formula; space group; case; functional; cell volume per atom [Å3/atom]; measured
N2S3O; Cc; -; r²SCAN+rVV10; 18.1; -
Bi2AuRb; P2/m; -; r²SCAN+rVV10; 34.6; -
ZnInAsSe; R3m; +1% biaxial strain in the (0001) plane; MACE-MPA-0 (machine-learned potential); 27.2; -
monoclinic purple tungsten oxide; -; -; HSE12; 13.0; volume = 13.13 Å³/atom (diffraction)